Simulation summary

Compound & Space group & Case & Theory & Result & experiment \\
\hline
tantalum tetratelluride & P4/mcc, No. 124 & -0.8% [001] uniaxial strain & optB88-vdW & lowest optical phonon at the zone centre (negative if imaginary) 54.45 cm⁻¹ & - \\
YSnN$_{2}$ & R$\bar{3}$m, No. 166 & - & hybrid DFT (HSE06) & lowest optical phonon at the zone centre (negative if imaginary) 27.11 cm⁻¹ & - \\
scheelite-type yttrium orthovanadate & I4$_{1}$/a, No. 88 & - & DFT (r2SCAN) & lowest optical phonon at the zone centre (negative if imaginary) 151.9 cm⁻¹; mean lattice thermal conductivity at 300 K 7.449 W/(m K); lattice thermal conductivity across the c axis at 300 K 7.925 W/(m K); lattice thermal conductivity along the c axis at 300 K 6.496 W/(m K); mean lattice thermal conductivity at 300 K with a single isotope of each element 7.452 W/(m K) & YVO4 (I41/amd): thermal conductivity = 7 W/(m K) (single crystal, along a, undoped, approximate literature average), thermal conductivity = 8.9 W/(m K) (in the basal plane, 295 K, quasi-one-dimensional flash method), thermal conductivity = 9.5 W/(m K) (single crystal, along c, undoped, approximate literature average) \\
CaInSiH & P3m1 & - & PET-MAD-S 1.6 (machine-learned potential) & lowest optical phonon at the zone centre (negative if imaginary) 126.7 cm⁻¹ & - \\
lanthanum fluoride selenide & R$\bar{3}$m, No. 166 & - & DFT-PBEsol & lowest optical phonon at the zone centre (negative if imaginary) 24.22 cm⁻¹; mean electronic relative permittivity 5.422; long-wavelength refractive index (mean over directions) 2.328; birefringence (extraordinary less ordinary index) 0.056 & - \\
Nb2Pd & Fmmm & +0.5% biaxial strain in the (100) plane & DFT-PBEsol & lowest optical phonon at the zone centre (negative if imaginary) 81.62 cm⁻¹ & - \\
B2 TiRu & Pm$\bar{3}$m, No. 221 & -1.5% [111] uniaxial strain & SevenNet-l3i5 (machine-learned potential) & lowest optical phonon at the zone centre (negative if imaginary) 146.8 cm⁻¹ & - \\
W$_{2}$Ti$_{2}$S$_{7}$Se & P3m1, No. 156 & +3% (0001) biaxial strain & rVV10 & lowest optical phonon at the zone centre (negative if imaginary) 12.45 cm⁻¹ & - \\
SnPtS4 & Imma & - & PET-MAD-S 1.6 (machine-learned potential) & lowest optical phonon at the zone centre (negative if imaginary) 74.09 cm⁻¹; mean lattice thermal conductivity at 300 K 13.12 W/(m K); mean lattice thermal conductivity at 300 K with a single isotope of each element 13.41 W/(m K) & - \\
BaPd$_{2}$ & P6/mmm, No. 191 & - & hybrid DFT (HSE06) & lowest optical phonon at the zone centre (negative if imaginary) 61.51 cm⁻¹ & - \\
Pb$_{2}$ZnSnTe$_{4}$ & R$\bar{3}$m, No. 166 & lattice parameters set to Pb$_{2}$CdSnTe$_{4}$ values & DFT-PBEsol & lowest optical phonon at the zone centre (negative if imaginary) -28.11 cm⁻¹ & - \\
FeCo$_{3}$B$_{4}$ & Pm, No. 6 & - & PET-OMat-S (machine-learned potential) & lowest optical phonon at the zone centre (negative if imaginary) 184.3 cm⁻¹ & - \\